DFT results

[hybrid DFT (HSE06)] chalcopyrite zinc germanium diarsenide (I-42d): calculated direct gap Eg,dir = 0.994 eV; vs experimental value: band gap 1.15 eV
[N12-SX] C5H4N2O3Se2 (P-1): calculated direct gap Eg,dir = 3.186 eV
[DFT (r2SCAN)] AlGaO3 (C2/c), (001) in-plane biaxial strain of +1.6%: calculated direct gap Eg,dir = 3.739 eV; vs experimental value: AlGaO3 (alloy, R-3c): band gap 6.45 eV (film, XPS energy-loss onset)
[hybrid DFT (HSE06)] As2BIn4PSb2 (Cm), (001) in-plane biaxial strain of -2.4%: calculated direct gap Eg,dir = 0.405 eV, E_strained − E_unstrained = 11.13 meV/atom, mean in-plane normal stress in the tension-positive convention = -2.851 GPa
[RS-DDH] Sr2SiO4 (I4/mmm): calculated direct gap Eg,dir = 7.056 eV
[DFT (LDA)] HfS5SeSn2 (Cm), P = 1.5 GPa: calculated direct gap Eg,dir = 0.784 eV
[HISS] CCl2La2 (P-3m1): calculated direct gap Eg,dir = 1.395 eV
[hybrid DFT (HSE06)] Ag2ZnSnS4 (Pc): calculated direct gap Eg,dir = 1.831 eV
[hybrid DFT (HSE06)] Ti2FePdBi2 (I-42d), at 2.5 GPa: calculated direct gap Eg,dir = 1.153 eV
[GW (G0W0@r2SCAN)] CdGeO4Zn (Imma): calculated direct gap Eg,dir = 2.253 eV
[hybrid DFT (HSE06)] Mg2N3Ta (Cmc2_1): calculated direct gap Eg,dir = 4.391 eV
[hybrid DFT (HSE06)] ordered BaCd0.5Zn0.5OS (P3m1): calculated direct gap Eg,dir = 3.275 eV
[hybrid DFT (HSE06)] Bi2CaCdK2 (P-4m2): calculated direct gap Eg,dir = 0.662 eV
[M05] 1T-hafnium(IV) sulfide (P-3m1), under uniaxial strain of +1.2% in the [1-100] direction: calculated direct gap Eg,dir = 3.733 eV
[GW (G0W0@HSE06)] ordered In0.5Ga0.25Al0.25P (Cm): calculated direct gap Eg,dir = 2.194 eV
[hybrid DFT (HSE06)] Ge2N8SiTi3 (R3m), with the lattice vectors of Sn3Ge2SiN8: calculated direct gap Eg,dir = 0.571 eV
[DD-PBE0] NbO5V (Ama2), (001) in-plane biaxial strain of +3.6%: calculated direct gap Eg,dir = 4.488 eV
[hybrid DFT (HSE06)] AsBa2Pd6Si(10-10) (R-3m), 7.7 Å thick: calculated direct gap Eg,dir = 0.326 eV
[B3PW91] Au2Al2S2TeSe (P1): calculated direct gap Eg,dir = 3.136 eV
[hybrid DFT (HSE06)] ordered MgZn0.75Hg0.25As (P1): calculated direct gap Eg,dir = 0.872 eV, direction-averaged hole mass mh (harmonic mean) = 0.172 m₀
[EV93] cooperite (platinous sulfide), P = 9 GPa: calculated direct gap Eg,dir = 0.724 eV; vs experimental value: PtS (P42/mmc) at ambient pressure: band gap 0.64 eV (thermal gap)
[hybrid DFT (HSE06)] cadmium(II) selenide (P3_121) (remark: doubtful): calculated direct gap Eg,dir = 1.117 eV; vs experimental value: CdSe (P63mc): band gap 1.74 eV (300 K)
[DFT (r2SCAN)] AsB5N3P (Imm2), P = 8 GPa: calculated direct gap Eg,dir = 0.623 eV
[DFT (LDA)] C2Cl4N3P (Cmcm), -3% uniaxial strain along [001], other dimensions held: calculated direct gap Eg,dir = 3.712 eV